Calculated properties

Q: What does HSE06 give for Fe₃Co₄Ga (P4/mmm)?
A: The calculated band gap is 0.00 eV.

Task: estimate the HSE06 result for In₅Ga₃As₈ (Pmm2) (ordered Pmm2 structure with 38% unlike-atom pairs).
Answer: calculated band gap 0.56 eV

Q: What does HSE06 give for InGa₆N₄As₃ (R3m) ((0001)-plane biaxial strain: +1%)?
A: The calculated band gap is 0.00 eV.

Task: estimate the HSE06 result for Ba2YTaS6 (R-3m).
Answer: calculated band gap 1.11 eV

Q: What does r2SCAN give for Sr₂Co₄GaSi₃ (P4mm)?
A: The calculated band gap is 0.00 eV.

Q: What does HSE06 give for P₂TeSe₆ (R3)?
A: The calculated band gap is 1.84 eV.

Task: estimate the HSEsol result for ScAgCd₂ (Fm3̄m).
Answer: calculated band gap 0.00 eV

Task: estimate the PBEsol result for the (100) Ti₃Sn surface (I4/mmm) (thickness t = 4.0 Å).
Answer: calculated band gap 0.00 eV

Task: estimate the LAK result for Al2C (P63/mmc).
Answer: calculated band gap 0.19 eV

Task: estimate the DD-r2SCANH with spin-orbit coupling result for spinel ZnGa2O4 (Fd-3m).
Answer: calculated band gap 5.64 eV

Q: What does PBEsol+DMFT give for a thin (0001)-oriented layer of NbCo₃ (≈14-Å-thick layer)?
A: The calculated band gap is 0.00 eV.

Q: What does HSE06 give for Mo₂TeSe₃ (P3m1)?
A: The calculated band gap is 1.09 eV.
In the lab, Mo2TeSe3 (alloy, P63/mmc) shows an optical gap of 1.42 eV (1 layer, photoluminescence peak).

Task: estimate the HSE06 result for BaSrAl4S8 (C222) (+2% biaxial strain in the (100) plane, other dimensions held).
Answer: calculated band gap 4.87 eV

Q: What does DD-RSH-CAM with spin-orbit coupling give for antiperovskite Li3OBr (Pm-3m)?
A: The calculated band gap is 7.65 eV.

Q: What does r2SCAN give for Ba₃Ga₃Sn₂SbO₁₄ (P321)?
A: The calculated band gap is 3.05 eV.

Task: estimate the DSH result for AgBC₄P₂N₂ (Cmm2).
Answer: calculated band gap 5.83 eV

Q: What does GAM give for Tl₃NbO₄ (Imm2) (at a pressure of 4 GPa)?
A: The calculated band gap is 2.16 eV.

Q: What does HSE06 give for CuMnP2Se6 (C2)?
A: The calculated band gap is 0.13 eV.

Q: What does HSE06 give for K2CuP (Cmcm)?
A: The calculated band gap is 1.88 eV.

Q: What does HSE06 give for BaMnPF (P4/nmm) (remark: doubtful)?
A: The calculated band gap is 0.58 eV.

Q: What does HSE06 give for LiSrGdSe₃ (C2/m)?
A: The calculated band gap is 2.05 eV.

Q: What does HSE06 give for Ba₂ScNbO₆ (Amm2) ((010)-plane biaxial strain: -4.5%)?
A: The calculated band gap is 2.20 eV.

Task: estimate the HSE06 result for manganese(II) hydrogen sulfate (P2₁/c).
Answer: calculated band gap 6.36 eV

Task: estimate the HSE06 result for LiPH₂S₂ (C2/m).
Answer: calculated band gap 3.62 eV